Computed values

crystal & space group & system & theory & remark & result & observed \\
\hline
Y2ZrO5 & Pnma & - & r2SCAN meta-GGA & - & distance to the next valence band 0.09 eV & - \\
NiIrGe & Pnma & - & r2SCAN meta-GGA & - & sizes of spin moments (with spin-orbit coupling, Ni) 0.23 μB; net spin moment (with spin-orbit coupling) 0.29 μB per formula unit & - \\
In$_2$ZnAu$_7$Sb$_2$ & I4/mmm & - & r2SCAN meta-GGA & - & quadrupole coupling size (In) 402 MHz; highest NQR line (In) 67.0 MHz & - \\
FeYSr$_3$O$_6$ & R$\bar{3}$c & - & r2SCAN+U & - & distance to the next valence band of its spin 0.00 eV & - \\
GaVMn$_2$ & P4/mmm & - & r2SCAN meta-GGA & - & states at the Fermi level 0.30 per eV per atom & - \\
Pb$_4$Li$_3$CsCl$_{12}$ & Im$\bar{3}$ & - & r2SCAN+rVV10 & - & nearest neighbours (Li–Cl) 2.50 Å; nearest neighbours (Pb–Cl) 2.87 Å; nearest neighbours (Cs–Cl) 3.79 Å & - \\
Gd$_2$Si$_2$O$_7$ & Pnma & - & r2SCAN meta-GGA & - & shear modulus 61 GPa; Young's modulus 156 GPa & - \\
Ba$_4$N$_2$ClF & R$\bar{3}$m & - & r2SCAN+rVV10 & - & electron density of states mass 1.4 m_e; effective density of conduction states at 300 K 4e+19 per cm³; distance to the next conduction band 0.56 eV; hole mass 3.9 m_e; hole density of states mass 8.5 m_e; effective density of valence states at 300 K 6.2e+20 per cm³ & - \\
Th$_3$YCa$_2$Sb$_6$ & C2/m & - & r2SCAN meta-GGA & - & bulk modulus 60 GPa & - \\
AgPt$_2$Fe & R$\bar{3}$m & - & r2SCAN meta-GGA & - & states at Fermi level with spin-orbit coupling 0.58 per eV per atom & - \\
ZnO & - & ($\mathrm{F_{O}}$–$\mathrm{F_{O}}$) defect complex & HSE06 hybrid DFT & - & net spin moment (charge +2) 0 μB & - \\
Sb$_2$SeS$_2$ & C2/m & CB electrons & HSE06 + spin-orbit coupling & - & Seebeck coefficient at 900 K (doping 1e+18 per cm³) -621 μV/K; Seebeck coefficient at 900 K (doping 1e+19 per cm³) -424 μV/K; Seebeck coefficient at 900 K (doping 1e+20 per cm³) -229 μV/K; Seebeck coefficient at 900 K (doping 1e+21 per cm³) -63 μV/K & - \\
PtC4N2H16Cl6 & Immm & - & r2SCAN+rVV10 shifted to the HSE06 gap & - & refractive index at long wavelengths 1.71; electronic permittivity 2.91; refractive index at 589 nm 1.75; birefringence at long wavelengths 0.019; birefringence at 589 nm 0.026; Abbe number 22 & - \\
zinc-blende MgSe & - & -1.2% biaxial strain in the (111) plane & DD-RSH-CAM & - & calculated band gap 4.3 eV & unstrained MgSe (zinc blende, F-43m): band gap 4.05 eV (300 K) \\
rhombohedral ScF$_3$ & R$\bar{3}$c & at 300 K & r2SCAN meta-GGA & - & lattice thermal conductivity (a) 3.9 W/(m K); lattice thermal conductivity (b) 3.9 W/(m K); lattice thermal conductivity (c) 4.4 W/(m K) & ScF3 (Pm-3m): thermal conductivity 9.6 W/(m K) (single crystal, 300 K, absolute steady-state axial heat flow) \\
MgCdSc8Zr2 & I4/mmm & +1.6% biaxial strain in the (110) plane & HISS & - & density of states within about 0.4 eV of the Fermi level 0.980 states/eV per atom; energy relative to the unstrained cell 5.625 meV/atom; mean in-plane stress, positive in tension 2.305 GPa & - \\
Ga$_4$Ir$_4$Ba$_3$ & I$\bar{4}$3m & - & r2SCAN meta-GGA & - & plasma frequency 2.92 eV; rms Fermi velocity 2.91 ×10⁵ m/s; resistivity times mean free path 19.0 ×10⁻¹⁶ Ω m² & - \\
Sr3IO7 & Cm & - & r2SCAN meta-GGA & - & largest spin moment within a sphere 0.82 μB & - \\
orthorhombic SiSe$_2$ & - & $\mathrm{V_{Se}}$ center, in the growth that favours it most & r2SCAN+rVV10 with HSE06 band edges & - & formation energy with Fermi level in mid gap 1.37 eV & - \\
GeTaO4 & Cc & - & r2SCAN meta-GGA & - & energy of formation -2.4 eV per atom & - \\
oldhamite (CaS) & - & - & r2SCAN meta-GGA & - & electron Frohlich coupling 1.52; electron polaron binding 67 meV; electron polaron mass 0.58 m_e; hole Frohlich coupling 1.89; hole polaron binding 84 meV; hole polaron mass 1.2 m_e & - \\
MgB$_2$O$_4$(110) surface & I$\bar{4}$ & - & r2SCAN meta-GGA & - & surface energy 1.0 J/m² & - \\
Zn$_9$Ni$_3$Zr & C2/m & - & r2SCAN meta-GGA & metallic, and in good metals electrons carry most of the heat & bulk over shear modulus 2.00; longitudinal sound speed 5.17 km/s; transverse sound speed 2.83 km/s; mean sound speed 3.16 km/s; Debye temperature 394 K; minimum lattice thermal conductivity 1.1 W/(m K) & - \\
ZrH2Cl3 & P63/mmc & - & HSE06 hybrid DFT & - & calculated band gap 0.0 eV & - \\
CdY$_2$S$_4$ thiospinel & - & - & r2SCAN and r2SCAN+rVV10 & - & static permittivity 13 & - \\
Rb$_2$CsSbBr$_6$ & P2$_1$/c & - & r2SCAN+rVV10 & - & quadrupole coupling size (Rb) 9.09 MHz; highest NQR line (Rb) 4.69 MHz; field gradient Vzz (Sb) -2.26 ×10²¹ V/m²; field gradient's asymmetry (Sb) 0.54; quadrupole coupling size (Sb) 29.7 MHz; highest NQR line (Sb) 8.48 MHz & - \\
Na2Ir(OH)6 & P-1 & - & r2SCAN+rVV10 & - & largest spin moment within a sphere 0.50 μB & - \\
GaMnO$_3$ & Cmcm & - & HSE06 hybrid DFT & - & sizes of the largest moments within atomic spheres (Mn) 3.42 μB & - \\
SrMg11Pd & C2/m & - & r2SCAN meta-GGA & - & elastic constant (C44) 36.5 GPa; elastic constant (C55) 19.7 GPa; elastic constant (C66) 11.2 GPa; elastic constant (C15) 3.8 GPa; elastic constant (C25) -6.3 GPa; elastic constant (C35) -0.9 GPa & - \\
In2SbP & I-42d & - & the study of doping limits (r2SCAN+rVV10, against HSE06's band edges) & - & n-type doping limit below the conduction-band bottom -0.77 eV; p-type doping limit above the valence-band top -0.62 eV & - \\
YB$_3$O$_6$ & Ibam & $\mathrm{Si_{B}}$ center, site 8j at 0.12 0.31 0 & DD-RSH-CAM & - & transition level above valence band (+1/-1) 6.30 eV; transition level below conduction band (+1/-1) 2.84 eV & - \\
AuLaAs & P3m1 & - & r2SCAN meta-GGA & - & states at Fermi level with spin-orbit coupling 0.50 per eV per atom & - \\